Calculated properties

Ca13Ni2Zn3 in Immm; r2SCAN; calculated band gap 0.00 eV
rhombohedral Sr4NiRe2O12 in R-3m; r2SCAN+U; calculated lowest direct bandgap 2.27 eV
monoclinic CrVF4 in C2/m; r2SCAN+rVV10; net spin moment 0.00 μB/atom
GaP with 1×10¹³ cm⁻³ Mg at +0.6% strain; VASP (r2SCAN); dopant ionisation energy 44.4 meV; carrier freeze-out point 50.8 K
GdPt3Ge in P4mm; r2SCAN; mean atomic volume 18.8 Å³ per atom
cubic LuIn3 in Pm-3m; PBEsol; mean atomic volume 23.2 Å³ per atom; vs measured: volume = 23.59 Å³/atom (diffraction)
VNi6Si in P4/mmm; r2SCAN; mean atomic volume 10.6 Å³ per atom
cubic BaLi in Pm-3m; revPBE+D3(BJ); calculated band gap 0.00 eV
monoclinic RbFeCl4 in Cc; r2SCAN+U+rVV10; formation enthalpy -1.47 eV/atom
tetragonal ThTc2Si2 in I4/mmm; phonons alone in r2SCAN, at 300 K; r2SCAN electron mean free path at 300 K 3.4 nm
tetragonal ZrO2 in P4_2/nmc, (001) in-plane biaxial strain of +2%; HSE06@PBE; calculated band gap 5.67 eV; vs measured: unstrained ZrO2 (tetragonal, P42/nmc): band gap = 5.8 eV
MgAl2O4 spinel; PBEsol (remark: without LO-TO splitting); ω_max(Γ) 747 cm-1; vs measured: highest zone-centre phonon = 768 cm⁻¹ (cubic spinel, single crystal, confocal Raman)
orthorhombic GeS in Pnma; r2SCAN+D4; formation enthalpy -0.28 eV/atom; vs measured: formation enthalpy = -69 kJ/mol (orthorhombic)
ceria (CeO2), (111) in-plane biaxial strain of +1%; PBEsol; static dielectric constant ε0 30.0; vs measured: unstrained CeO2 (cubic, Fm-3m): static permittivity = 26
trigonal GaAlNAs (11-20) in P3m1, thickness t = 5.3 Å; PBEsol; surface ionisation energy 5.10 eV
tetragonal TaWSi4 in P4/mmm; r2SCAN; ρ(300 K) 14.8 uOhm cm
beta-brass (CuZn); PET-OMAD-S (machine-learned potential) (remark: without LO-TO splitting); ω_max(Γ) 205 cm-1
rhombohedral ScNbN2 in R-3m; r2SCAN; formation enthalpy -1.74 eV/atom
GdMg8Ag in C2/m; r2SCAN; ρ_calc 3.34 g cm⁻³; decomposition energy (negative if stable) 41 meV/atom; cohesive energy (E_coh) 2.11 eV/atom; DOS(EF) 0.40 per eV per atom
Li4FeO5 in I4/m; r2SCAN; mean atomic volume 8.2 Å³ per atom
rhombohedral Na3SnS3 in R-3; r2SCAN+rVV10; ρ_calc 2.83 g cm⁻³; decomposition energy (negative if stable) 47 meV/atom; cohesive energy (E_coh) 3.36 eV/atom
trigonal Ge2Sb2Te5, [11-20] axis strained uniaxially by -1%; optB88-vdW; average electron effective mass 0.11 mₑ
rhombohedral AsAlNSb in R3m, lattice parameters set to InAlNSb values; PBEsol; density of states within about 0.2 eV of the Fermi energy 0.437 states/eV per atom; directionally averaged bare plasma frequency 4.874 eV; basal-plane Drude plasma energy ħω_p 4.740 eV; Drude plasma energy ħω_p along the c axis 5.131 eV; mean ρ0 × λ over crystal directions 14.35 10⁻¹⁶ Ω m²; basal-plane ρλ 14.92 10⁻¹⁶ Ω m²
cubic Ca3YbS4 in Pm-3m; r2SCAN; ρ_calc 3.84 g cm⁻³; decomposition energy (negative if stable) 8 meV/atom; cohesive energy (E_coh) 4.96 eV/atom